crystal & space group & case & functional & remark & result & experimental value \\
\hline
rhombohedral elemental bismuth(0001) & - & 7.8 Å film & r2SCAN & - & average distance from each atom to its closest neighbor 3.075 Å; film thickness (nucleus to nucleus) 5.848 Å; shortest interatomic distance d_min 3.075 Å & - \\
MoP3S2 & R-3m & - & r2SCAN+rVV10 & - & calculated density 3.50 g/cm³; E_compound − E_competing phases 33 meV per atom; cohesive energy (E_coh) 4.26 eV per atom & - \\
NaSbSr & No. 189 & - & G0W0@r2SCAN (with r2SCAN's spin-orbit coupling added) & - & calculated E_g^dir (G0W0+SOC) 1.84 eV; calculated difference between the direct and fundamental band gaps (G0W0+SOC) 0.00 eV & - \\
InSbSeTe2 & No. 160 & nanosheet, 2 layers & LDA & doubtful & CBM depth below vacuum 4.6 eV & - \\
L12 Pt3Sn & No. 221 & +1% biaxial strain in the (001) plane & r2SCAN+SOC & - & D(E) averaged from about 0.2 eV below to about 0.2 eV above E_F 0.286 states/eV per atom; Fermi velocity averaged over the Fermi surface 2.743 10⁵ m/s; E(ε) − E(0) 2.436 meV per atom; direction-averaged in-plane stress σ_ip (positive for tension) 2.324 GPa & - \\
carborundum (SiC) & No. 187 & nanosheet, 2 layers & r2SCAN+rVV10 & - & cleavage energy E_cl 0.4 J/m^2 & - \\
C2HfNb & No. 187 & - & PBEsol & - & D(E) averaged from about 0.2 eV below to about 0.2 eV above E_F 0.444 states/eV per atom & - \\
AgFeBr4 & P-42c & - & r2SCAN+U+rVV10 & - & calculated density 4.25 g/cm³ & - \\
Ba2Pt2Zn & No. 139 & - & r2SCAN & - & calculated density 7.61 g/cm³; cohesive energy (E_coh) 3.98 eV per atom; DOS(E_F) 0.253 per eV per atom & - \\
germanium monoselenide (GeSe) & No. 63 & - & HSE06 & - & calculated band gap E_g 0.8 eV & GeSe (Pnma): band gap = 1.08 eV (powder, optical reflectance) \\
Nb3Sb & No. 223 & -3.6% uniaxial strain along [001], other dimensions held & r2SCAN & doubtful & D(E) averaged from about 0.2 eV below to about 0.2 eV above E_F 0.420 states/eV per atom & - \\
sodium lanthanum oxide (NaLaO2) & No. 141 & (110) facet, 6.8 Å film & PBE+rVV10L & - & VBM depth below vacuum 3.7 eV & - \\
B12Fe4Y & No. 71 & no spin & r2SCAN & - & calculated density 4.24 g/cm³; cohesive energy (E_coh) 5.30 eV per atom; DOS(E_F) 0.577 per eV per atom & - \\
monoclinic GaAlO3 & C2/m & (100) surface, 17.7 Å film & HSE06@PBE & - & VBM depth below vacuum 8.4 eV & - \\
B8Mg3Ti & No. 191 & - & PET-OMAD-S (machine-learned potential) & - & compression modulus 174 GPa & - \\
As2Fe2La & No. 139 & - & r2SCAN & - & G-modulus 38 GPa; Young's modulus E 100 GPa & - \\